Computed values

Within hybrid DFT (HSE06), Ru$_4$Mo$_3$W (space group P$\bar{6}$m2) is found to have a theoretical VBM–CBM gap of 0.00 eV.

Within DFT (r2SCAN), InAuPt$_2$ (space group Cmmm) is found to have a theoretical SOC-corrected band gap of 0.00 eV.

CaCs$_2$F$_4$ (space group I4/mmm) was studied in an estimate of Ce³⁺'s light (PBEsol ΔSCF and a learned potential's force constants), where its predicted Stokes shift ΔS of the Ce³⁺ activator equals 0.24 eV and its estimated FWHM of each of the two Ce³⁺ emission bands at 300 K equals 197 meV.

InGeS (space group P4/nmm) (on the lattice of YGeS) was studied in DFT (PBEsol), where its mean distance to the closest neighbouring atom equals 2.681 Å and its avg. NN distance at the In site (9 neighbors) equals 2.961 Å.

A Ga vacancy (V$_{\mathrm{Ga}}$) in GaPSeS$_3$ (space group P1) (defect formation energy minimized over growth conditions) was studied in r2SCAN with HSE06 band edges (remark: further charges may be stable), where its defect formation energy at mid-gap equals 1.59 eV.

AuBa$_2$N (space group R$\bar{3}$m) was studied in r2SCAN and r2SCAN+rVV10, where its highest polar LO phonon frequency equals 395 1/cm.

SrF$_3$ (space group P2$_1$/m) was studied in hybrid DFT (HSE06), where its theoretical smallest direct band-gap energy E$_g$,dir equals 3.97 eV.

Within DFT (PBEsol), the (010) surface plane of TiVLiSe$_4$ (space group Cm) (5.2 Å thick layer) is found to have a net magnetization of 0.12 μB per atom.

Within DFT (r2SCAN), Ge$_{14}$Si$_{17}$P (space group Pm) is found to have an atomic volume of 21.1 Å^3/atom.

Electrons in Ba2LaZn2TaO8 (space group P4/mmm) was studied in HSE06 + SOC, where its Seebeck coefficient at 900 K and a carrier concentration of 1e+18 cm⁻³ equals -550 μV K⁻¹, its Seebeck coefficient at 900 K and a carrier concentration of 1e+19 cm⁻³ equals -353 μV K⁻¹ and its Seebeck coefficient at 900 K and a carrier concentration of 1e+20 cm⁻³ equals -157 μV K⁻¹.

Within r2SCAN+U, InFeBa$_2$O$_6$ (space group Fm$\bar{3}$m) is found to have a Fe magnetic moment of 3.06 μ_B.

Within DFT (r2SCAN), AlAgK$_2$H$_6$ (space group I4/mmm) is found to have an electron effective mass of 1.20 mₑ.

Within DFT (r2SCAN), Sc2Ga (space group P63/mmc) is found to have a wavelength of the reflectance dip of 460 nm and a reflectivity at the dip of 40 %.

SnGa$_2$MgAs$_4$ (space group I$\bar{4}$2m) was studied in r2SCAN+rVV10, where its per cent change in a-axis length for a unit-cell volume change of 1 per cent equals 0.35 and its relative change in cell parameter c (%) for a relative volume change of 1% equals 0.30.

Ru$_4$Y$_5$Si$_{14}$ (space group P2$_1$/c) was studied in DFT (r2SCAN), where its atomic volume equals 17.4 Å^3/atom.

Ti7Br16 (space group P21/c) was studied in hybrid DFT (HSE06), where its theoretical VBM–CBM gap equals 1.05 eV.